Simulation summary

SrCa2Cl6 (space group No. 71) by HSE06 => calculated band gap 6.43 eV
HfNbSCl7 (space group No. 5) by HSE06 => calculated band gap 2.33 eV
KAsO3 (space group No. 57) by r2SCAN => calculated band gap 3.76 eV
Mg3Sb2 (space group P-3m1), at 2 GPa by GW (G₀W₀@PBE) => calculated band gap 0.49 eV; vs lab value: Mg3Sb2 (P-3m1) at ambient pressure: band gap = 0.8 eV
YRhZn (space group No. 62) by r2SCAN+rVV10 => calculated band gap 0.00 eV
rock-salt SrS (space group Fm-3m) by GW (G₀W₀@LDA) => calculated band gap 4.06 eV; vs lab value: band gap = 4.1 eV
4H-ZnS, P63mc starting geometry by HSE03 => calculated band gap 3.28 eV; vs lab value: band gap = 3.85 eV (4H)
Ba2SeS (space group No. 166) by HSE06 => calculated band gap 2.93 eV
Cs2KSbF6 (space group No. 146) by HSE06 => calculated band gap 5.72 eV
K5BiO4 (space group No. 8) by HSE06 => calculated band gap 2.44 eV
Pb2ZrTiO6 (space group No. 127) by HSEsol => calculated band gap 2.50 eV
K3Cu3FeF12 (space group R-3) by r2SCAN => calculated band gap 1.23 eV
Ge3Si2C (space group P3m1) by PBEsol => calculated band gap 0.00 eV
Pb(OH)2 (space group No. 33) by DD-r2SCANH with spin-orbit coupling => calculated band gap 5.52 eV
K6ZnTe4 (space group No. 186), (0001) biaxial strain, ε_∥ = +2%, ε_⊥ = 0 by HSE06@PBE => calculated band gap 2.19 eV
Sm2SiI2 (space group R-3m) by rev-vdW-DF2 (remark: 4f levels left out) => calculated band gap 0.00 eV
Ag2Re3Se6 (space group No. 15) by HSE06 => calculated band gap 1.79 eV
KRuO3 (space group No. 167) by HSE06 => calculated band gap 2.20 eV
HfO2 (space group I41/amd), on the lattice of TiO2 by GW (G₀W₀@PBE) => calculated band gap 6.31 eV; vs lab value: unstrained HfO2 (monoclinic, P21/c): band gap = 5.8 eV
antifluorite Li2Se (space group No. 225), -2% (111) biaxial strain by GW (G₀W₀@PBE) => calculated band gap 4.44 eV
BePdF6 (space group No. 2) by HSE06 => calculated band gap 3.47 eV
TaWC2 (space group No. 156) by SCAN => calculated band gap 0.00 eV
Cs3Rb4Ba2Ni (space group No. 12) by r2SCAN => calculated band gap 0.00 eV
K2TiS3 (space group No. 63) by HSE06 => calculated band gap 2.16 eV
GaBPSb (space group No. 156), -1.5% [0001] uniaxial strain by r2SCAN+D3(BJ) => calculated band gap 0.84 eV
CuBeInS3 (space group No. 169) by HSE06 => calculated band gap 2.26 eV
LiSbTe2 (space group R-3m) by HSE06 => calculated band gap 1.12 eV
LaScO3 (space group C2/m), at 12 GPa by r2SCAN => calculated band gap 4.15 eV; vs lab value: LaScO3 (Pnma) at ambient pressure: band gap = 6.0 eV (onset of optical conductivity)
zinc-blende InP (space group No. 216), +1.5% (001) biaxial strain by PBEsol => calculated band gap 0.40 eV; vs lab value: unstrained InP (F-43m): band gap = 1.35 eV (300 K)
Cs2HgMnCl6 (space group Fm-3m) by r2SCAN+U+rVV10 => calculated band gap 1.02 eV
BaAl2SnO6 (space group No. 155) by PBEsol => calculated band gap 0.34 eV
γ-Sn3N4 by PBE => calculated band gap 0.22 eV; vs lab value: band gap = 1.6 eV (γ, spinel, direct, approximate)